DFT results

Hg3AsS4Cl [P6_3mc] by HSE06+D3 → computed E_gap 2.26 eV; vs experiment: band gap 2.41 eV (optical absorption)